First-principles data

Compound	Space group	Functional	Theoretical energy gap [eV]	expt.
Na4CuIn3O8 (sodium copper indium oxide)	C2/m	r²SCAN	0.84	-
Sr2VO4 (strontium vanadium oxide)	P21/c	HSE06	2.81	Sr2VO4 (I4/mmm): band gap = 0.2 eV (film, optical conductivity)